First-principles data

bismuth tellurobromide [No. 186] by rev-vdW-DF2 → atomic volume 35.1 Å3/atom
cobalt trifluoride [No. 15] by r2SCAN+U → atomic volume 12.0 Å3/atom; vs lab value: CoF3 (R-3c): volume = 12.09 Å³/atom (diffraction)